B4N3P [Amm2]
functional: GFN1-xTB (tight binding)
remark: without LO-TO splitting
highest zone-center phonon frequency: 1066 cm⁻¹

C6H16Cu2N2O12 [P-1, triclinic]
functional: MACE-MPA-0+D3(BJ) (machine-learned potential)
remark: without LO-TO splitting
highest zone-center phonon frequency: 3384 cm⁻¹

BiScO3 [Pnma, orthorhombic]
functional: DFT (r2SCAN)
remark: without LO-TO splitting
highest zone-center phonon frequency: 619 cm⁻¹

AlGeF5 [Immm, orthorhombic]
functional: DFT (r2SCAN)
remark: has imaginary modes; without LO-TO splitting
highest zone-center phonon frequency: 587 cm⁻¹

SrMn2Sb2 [P-3m1, trigonal], +2% equibiaxial strain in (0001), other strain components zero
functional: DFT (PBEsol)
remark: not the ground state; without LO-TO splitting
highest zone-center phonon frequency: 226 cm⁻¹

monoclinic WP2, +1.5% strain applied along the [100] axis
functional: DFT (PBEsol)
remark: without LO-TO splitting
highest zone-center phonon frequency: 471 cm⁻¹
observed: unstrained WP2 (C2/m): highest zone-centre phonon = 508 cm⁻¹ (single crystal, Raman scattering)

Sr3Al2MoO9 [P-3m1, trigonal]
functional: DFT (r2SCAN)
remark: without LO-TO splitting
highest zone-center phonon frequency: 828 cm⁻¹

elpasolite Cs2KCrF6
functional: r2SCAN+U
remark: without LO-TO splitting
highest zone-center phonon frequency: 528 cm⁻¹

normal spinel MgAl2O4, +1.2% strain applied along the [111] axis
functional: DFT (r2SCAN)
remark: without LO-TO splitting
highest zone-center phonon frequency: 763 cm⁻¹
observed: unstrained MgAl2O4 (cubic spinel, Fd-3m): highest zone-centre phonon = 768 cm⁻¹ (single crystal, confocal Raman)

Sc2TeSe3 [P-4m2, tetragonal]
functional: DFT (LDA)
remark: without LO-TO splitting
highest zone-center phonon frequency: 229 cm⁻¹

Ag5CoF8 [I-4, tetragonal]
functional: r2SCAN+U
remark: has imaginary modes; without LO-TO splitting
highest zone-center phonon frequency: 391 cm⁻¹

Mn2FeSn [F-43m, cubic]
functional: DFT (PBEsol)
remark: doubtful; without LO-TO splitting
highest zone-center phonon frequency: 266 cm⁻¹

AlBN2 [Cm], -0.75% biaxial strain in the (001) plane
functional: r2SCAN+rVV10
remark: without LO-TO splitting
highest zone-center phonon frequency: 1144 cm⁻¹

V10InGa [C2/m, monoclinic], +2% equibiaxial strain in (100), other strain components zero
functional: DFT (r2SCAN)
remark: without LO-TO splitting
highest zone-center phonon frequency: 321 cm⁻¹

AgGaCl3Br [P1, triclinic], +1% strain applied along the [100] axis
functional: PET-OMAD-S (machine-learned potential)
remark: without LO-TO splitting
highest zone-center phonon frequency: 351 cm⁻¹

NaTaN2 [R-3m, rhombohedral]
functional: DFT (r2SCAN)
remark: has imaginary modes; without LO-TO splitting
highest zone-center phonon frequency: 679 cm⁻¹

Rb2KCrF6 [I4/m, tetragonal]
functional: r2SCAN+U
remark: without LO-TO splitting
highest zone-center phonon frequency: 579 cm⁻¹

Sr2CaIn3Bi6 [C2/m]
functional: DFT (PBEsol)
remark: without LO-TO splitting
highest zone-center phonon frequency: 148 cm⁻¹

Ba2AgO2I [R-3m, rhombohedral]
functional: PET-OMAD-S (machine-learned potential)
remark: without LO-TO splitting
highest zone-center phonon frequency: 535 cm⁻¹

RbBi(SCN)4 [P21212, orthorhombic]
functional: DFT (r2SCAN)
remark: without LO-TO splitting
highest zone-center phonon frequency: 2105 cm⁻¹

InGa2AlSb4 [I-4, tetragonal]
functional: PET-OMAD-S (machine-learned potential)
remark: without LO-TO splitting
highest zone-center phonon frequency: 296 cm⁻¹

Sr3YIrO6 [R-3c]
functional: DFT (r2SCAN)
remark: without LO-TO splitting
highest zone-center phonon frequency: 587 cm⁻¹

TiIn4N5 [I-4m2, tetragonal]
functional: PET-MAD-S 1.6 (machine-learned potential)
remark: without LO-TO splitting
highest zone-center phonon frequency: 609 cm⁻¹

Ta2Tl [I4/mmm, tetragonal]
functional: hybrid DFT (HSE06)
remark: without LO-TO splitting
highest zone-center phonon frequency: 159 cm⁻¹

ScAl2Si [I4/mmm, tetragonal]
functional: hybrid DFT (HSE06)
remark: without LO-TO splitting
highest zone-center phonon frequency: 355 cm⁻¹

B6PAs3Sb2 [P3m1, trigonal]
functional: PET-OMat-S (machine-learned potential)
remark: without LO-TO splitting
highest zone-center phonon frequency: 729 cm⁻¹

wurtzite CdO
functional: DFT (LDA)
remark: without LO-TO splitting
highest zone-center phonon frequency: 445 cm⁻¹
observed: CdO (rocksalt, Fm-3m): highest zone-centre phonon = 262 cm⁻¹ (infrared measurements)

BaAgAs [P63/mmc, hexagonal]
functional: r2SCAN+rVV10
remark: without LO-TO splitting
highest zone-center phonon frequency: 165 cm⁻¹

MgV2O2F6 [P1, triclinic]
functional: r2SCAN+U
remark: without LO-TO splitting
highest zone-center phonon frequency: 935 cm⁻¹

AlB2 [P6/mmm, hexagonal], +0.5% strain applied along the [0001] axis
functional: DFT (LDA)
remark: without LO-TO splitting
highest zone-center phonon frequency: 1005 cm⁻¹
observed: unstrained AlB2 (hexagonal AlB2-type, P6/mmm): highest zone-centre phonon = 980 cm⁻¹ (Raman scattering)

monoclinic GaTe [C2/m]
functional: DFT (LDA)
remark: without LO-TO splitting
highest zone-center phonon frequency: 283 cm⁻¹
observed: highest zone-centre phonon = 284 cm⁻¹ (Raman scattering)

cubic Laves phase LaNi2
functional: DFT (PBEsol)
remark: without LO-TO splitting
highest zone-center phonon frequency: 233 cm⁻¹